Computed values

[r²SCAN+U and HSE06] monoclinic VCaSi₂O₇ (space group C2, No. 5): strongest infrared line = 955 cm-1, strongest infrared line's intensity = 2418 km/mol, total infrared intensity = 12786 km/mol, highest polar longitudinal frequency = 1123 cm-1
[PBEsol+DMFT] tetragonal AlTi₂HfB (space group P4/mmm, No. 123): largest lasting moment of a d shell in the paramagnet = 0.145 μB, largest instantaneous moment of a d shell = 1.595 μB, mass enhancement of the quasiparticles = 1.154
[DFT (r2SCAN)] tetragonal CuScS₂ (space group P4̄2₁m, No. 113): calculated smallest direct gap = 1.094 eV; vs experimental value: CuScS2 (P3m1): smallest direct gap 2.3 eV (optical absorption)
[DFT (r2SCAN)] orthorhombic AuYbSi (space group Imm2, No. 44): shear modulus = 52.9 GPa, Young's modulus = 134 GPa, Poisson ratio = 0.26, density = 11.3 g/cm³, hydrostatic bulk modulus = 92.8 GPa, universal anisotropy index = 0.24
[DFT (r2SCAN)] tetragonal AuMnZr₂ (space group P4/mmm, No. 123): site moments (Zr) = -0.55 μB, site moments (Mn) = 3.65 μB
[DFT (r2SCAN)] Sc2Re (space group Pm) (remark: the magnetic order is undecided): largest atomic moment = 0.47 μB, magnetisation = 0.16 T, size of the spin polarisation at Fermi level = 3 %, lead of parallel spins over the best other order = 0.0 meV per magnetic atom
[r²SCAN+rVV10] monoclinic TlRbSb (space group C2/m, No. 12): states at the Fermi level = 0.16 per eV per atom
[PBEsol+SOC] hexagonal Al₂Ag₃La (space group P6/mmm, No. 191): density of states within about 0.4 eV of the Fermi level = 0.576 states/eV per atom
[DFT (r2SCAN)] tetragonal Ga₃CuPt₄Ca₂ (space group P4̄m2, No. 115): bulk modulus = 121 GPa
[r²SCAN + spin-orbit coupling] Mo2Sb2O11 (space group R-3m), electrons: Seebeck coefficient at 900 K (doping 1e+18 per cm³) = -707 μV/K, Seebeck coefficient at 900 K (doping 1e+19 per cm³) = -509 μV/K, Seebeck coefficient at 900 K (doping 1e+20 per cm³) = -314 μV/K, Seebeck coefficient at 900 K (doping 1e+21 per cm³) = -141 μV/K
[DFT (r2SCAN)] Mg2V2O7 (space group P-1), -3% biaxial strain in the (001) plane (remark: doubtful): mean electron effective mass = 5.00 m_e
[DFT (r2SCAN)] orthorhombic SnHgCu₂Se₂S₂ (space group Fmm2, No. 42), temp. 300 K: lattice thermal conductivity within one 100 nm grain (a) = 1.1 W/(m K), lattice thermal conductivity within one 100 nm grain (b) = 1.1 W/(m K), lattice thermal conductivity within one 100 nm grain (c) = 0.72 W/(m K)
[DFT (r2SCAN)] hexagonal GaPtTh (space group P6̄2m, No. 189), isolated Cu solute atom (remark: it replaces Ga): heat of solution at saturation = 0.20 eV, change of volume = -2.6 Å³ per solute atom
[hybrid DFT (HSE06)] trigonal ordered Mg₀.₅Zn₀.₅S (112̄0) surface (space group P3m1, No. 156), 3.9 Å thick layer: surface electron affinity = 2.8 eV
[r²SCAN + spin-orbit coupling] CuAlHfS4 (space group Imma) (remark: The undoped crystal's own electrons and holes change the coefficient by 10 μV/K or more up to 10¹⁹ per cm³ at 600 K and up to 10²⁰ at 900 K, and the second set's often at heavier doping and lower temperature too. Those values, of which some even have their sign reversed, hang on the gap, and on giving electrons and holes the same relaxation time. r2SCAN usually makes a gap too narrow. HSE06 gives these bands a gap of 1.08 eV): undoped Seebeck coefficient (a, 300 K) = -409 μV/K, undoped Seebeck coefficient (a, 600 K) = -189 μV/K, undoped Seebeck coefficient (a, 900 K) = -137 μV/K, undoped Seebeck coefficient (b, 300 K) = -197 μV/K, undoped Seebeck coefficient (b, 600 K) = -69 μV/K, undoped Seebeck coefficient (b, 900 K) = -57 μV/K
[DFT (r2SCAN)] orthorhombic VInO₄ (space group Cmcm, No. 63), at p = 15 GPa: volume = 11 Å³/atom; vs experimental value: VInO4 (Cmcm) at ambient pressure: volume 13.53 Å³/atom (diffraction)
[DFT (r2SCAN)] monoclinic AlLiSeS (space group Cc, No. 9): quadrupole coupling size (Al) = 1.07 MHz, highest NQR line (Al) = 0.288 MHz, field gradient Vzz (Se) = -15.8 ×10²¹ V/m², field gradient's asymmetry (Se) = 0.86, field gradient Vzz (S) = 6.62 ×10²¹ V/m², field gradient's asymmetry (S) = 0.95
[r²SCAN+D3(BJ)] CuTeSeCl (space group P21/c): hole mass (harmonic mean over directions) = 2.482 m_e
[r²SCAN+rVV10] Lu2OsIn (space group P4/mmm): formation energy = -0.5 eV/atom
[r²SCAN+rVV10 with HSE06 band edges] perovskite CaSnO₃(100)/SiGe(110): valence offset (film less substrate) = -3.34 eV, conduction offset (film less substrate) = -0.138 eV
[r²SCAN+rVV10] ZrSi₂(001)/ZrSiO₄(110) interface (remark: this method failed a lab check: work of separation): work of separation = 0.981 J/m²
[r²SCAN+U] monoclinic Sn₂NpNaI₈ (space group P2/m, No. 10): site moments (Np) = 3.86 μB
[DFT (r2SCAN)] monoclinic Pd₈TeSe₂ (space group C2/m, No. 12): states at the Fermi level = 0.54 per eV per atom
[hybrid DFT (HSE06)] triclinic C₁₂H₂₀ (space group P1̄, No. 2): electronic permittivity = 2.67, refractive index = 1.63, birefringence = 0.141, reflectance below the gap = 0.058, electronic polarisability = 19.5 Å³ per formula unit